r2SCAN meta-GGA predicts that Au4 La1 Zn2 [I4/mmm, tetragonal] has a rigidity modulus of 26.3 GPa, a modulus of elasticity of 73.3 GPa, a Poisson ratio (ν) of 0.39, a crystallographic density D$_{x}$ of 13.2 g/cm^3, a bulk modulus of elasticity of 112 GPa and an elastic anisotropy index Aᵁ of 0.99.
r2SCAN+rVV10 predicts that ordered GaSb$_{0.75}$As$_{0.25}$ [P$\bar{4}$3m, cubic] has a rigidity modulus of 37.1 GPa, a modulus of elasticity of 92.1 GPa, a Poisson ratio (ν) of 0.24, a crystallographic density D$_{x}$ of 5.55 g/cm^3, a bulk modulus of elasticity of 59.4 GPa and an elastic anisotropy index Aᵁ of 0.41.
r2SCAN meta-GGA predicts that Ca5 O1 Sn3 [I4/mcm, tetragonal] has a rigidity modulus of 24.0 GPa, a modulus of elasticity of 59.3 GPa, a Poisson ratio (ν) of 0.23, a crystallographic density D$_{x}$ of 3.76 g/cm^3 and a bulk modulus of elasticity of 36.9 GPa.
r2SCAN meta-GGA gives Ca2ZrO4 [Pbam] a rigidity modulus of 74 GPa and a modulus of elasticity of 187 GPa.
In experiments on CaHBr (P4/nmm), the density is 3.41 g/cm³ (PbFCl type). r2SCAN+rVV10 gives PbFCl-type CaHBr a rigidity modulus of 21.4 GPa, a modulus of elasticity of 51.8 GPa, a Poisson ratio (ν) of 0.21, a crystallographic density D$_{x}$ of 3.47 g/cm^3, a bulk modulus of elasticity of 22.8 GPa and an elastic anisotropy index Aᵁ of 2.7.
r2SCAN meta-GGA predicts that Ag2 Mg1 Se4 Si1 [I$\bar{4}$2m, tetragonal] has a rigidity modulus of 15 GPa and a modulus of elasticity of 41 GPa.
r2SCAN+rVV10 predicts that Be1 Li2 S4 Si1 [I$\bar{4}$, tetragonal] has a rigidity modulus of 28 GPa and a modulus of elasticity of 72 GPa.
r2SCAN meta-GGA gives As23 Ir8 Si1 [Pm, monoclinic] a rigidity modulus of 91 GPa and a modulus of elasticity of 226 GPa.
r2SCAN meta-GGA gives Ge1 Na1 Te2 [P2/m, monoclinic] a rigidity modulus of 11 GPa and a modulus of elasticity of 26 GPa.
When Au1 Zn1 (Pm-3m) is measured, the bulk modulus is 138.4 GPa (single crystal, from measured elastic constants). r2SCAN meta-GGA gives Au1 Zn1 [I4$_{1}$/amd, tetragonal] a rigidity modulus of 32.8 GPa, a modulus of elasticity of 91.2 GPa, a Poisson ratio (ν) of 0.39, a crystallographic density D$_{x}$ of 13.9 g/cm^3, a bulk modulus of elasticity of 136 GPa and an elastic anisotropy index Aᵁ of 1.9.
r2SCAN meta-GGA gives Au1 Ba2 Cu3 [Fmmm, orthorhombic] a rigidity modulus of 21.0 GPa, a modulus of elasticity of 54.8 GPa, a Poisson ratio (ν) of 0.30, a crystallographic density D$_{x}$ of 7.17 g/cm^3, a bulk modulus of elasticity of 46.1 GPa and an elastic anisotropy index Aᵁ of 0.09.
r2SCAN meta-GGA predicts that Ag1 Au2 Sn4 [C2/m, monoclinic] has a rigidity modulus of 17.1 GPa, a modulus of elasticity of 47.0 GPa, a Poisson ratio (ν) of 0.37, a crystallographic density D$_{x}$ of 9.57 g/cm^3, a bulk modulus of elasticity of 61.3 GPa and an elastic anisotropy index Aᵁ of 3.4.
r2SCAN meta-GGA gives TaNiPt2 [I4/mmm] a rigidity modulus of 120 GPa, a modulus of elasticity of 314 GPa, a Poisson ratio (ν) of 0.31, a crystallographic density D$_{x}$ of 18.1 g/cm^3, a bulk modulus of elasticity of 276 GPa and an elastic anisotropy index Aᵁ of 0.63.
r2SCAN+rVV10 gives Cr1 O10 Ti1 V2 [P$\bar{4}$m2, tetragonal] a rigidity modulus of 35.5 GPa, a modulus of elasticity of 89.7 GPa, a Poisson ratio (ν) of 0.26, a crystallographic density D$_{x}$ of 3.41 g/cm^3, a bulk modulus of elasticity of 45.3 GPa and an elastic anisotropy index Aᵁ of 2.6.
r2SCAN meta-GGA gives ordered TiGe$_{0.5}$Si$_{0.5}$ [P2$_{1}$/m, monoclinic] a rigidity modulus of 91 GPa and a modulus of elasticity of 227 GPa.
r2SCAN meta-GGA gives Ba2 O8 Sr1 V2 [R3m, rhombohedral] a rigidity modulus of 31.6 GPa, a modulus of elasticity of 84.1 GPa, a Poisson ratio (ν) of 0.33, a crystallographic density D$_{x}$ of 4.96 g/cm^3, a bulk modulus of elasticity of 80.6 GPa and an elastic anisotropy index Aᵁ of 0.32.
r2SCAN meta-GGA predicts that O3 Si1 Zn1 [P6$_{3}$/mmc, hexagonal] has a rigidity modulus of 73 GPa and a modulus of elasticity of 196 GPa.
r2SCAN+rVV10 gives Au3 Hf4 Pb7 Pt7 Sc3 Sn3 Th3 [R3m, rhombohedral] a rigidity modulus of 52 GPa and a modulus of elasticity of 135 GPa.
r2SCAN meta-GGA gives α-ZrSi [Pnma] a rigidity modulus of 99 GPa and a modulus of elasticity of 243 GPa.
r2SCAN meta-GGA predicts that TiNbIr2 [P4/mmm] has a rigidity modulus of 113 GPa, a modulus of elasticity of 295 GPa, a Poisson ratio (ν) of 0.31, a crystallographic density D$_{x}$ of 14.2 g/cm^3, a bulk modulus of elasticity of 260 GPa and an elastic anisotropy index Aᵁ of 0.33.
r2SCAN meta-GGA gives Al7 Ni1 Y2 [I4$_{1}$md, tetragonal] a rigidity modulus of 49.2 GPa, a modulus of elasticity of 125 GPa, a Poisson ratio (ν) of 0.27, a crystallographic density D$_{x}$ of 3.79 g/cm^3, a bulk modulus of elasticity of 88.8 GPa and an elastic anisotropy index Aᵁ of 0.26.
r2SCAN+U gives Al1 Fe1 O6 Sr2 [Fm$\bar{3}$m, cubic] a rigidity modulus of 113 GPa, a modulus of elasticity of 276 GPa, a Poisson ratio (ν) of 0.22, a crystallographic density D$_{x}$ of 5.44 g/cm^3, a bulk modulus of elasticity of 162 GPa and an elastic anisotropy index Aᵁ of 0.23.
r2SCAN+rVV10 gives Ag1 Al1 P2 S6 [C2, monoclinic] a rigidity modulus of 20 GPa and a modulus of elasticity of 51 GPa.
r2SCAN+rVV10 predicts that As4 Pd1 Se8 Tl2 [P$\bar{1}$, triclinic] has a rigidity modulus of 10 GPa and a modulus of elasticity of 25 GPa.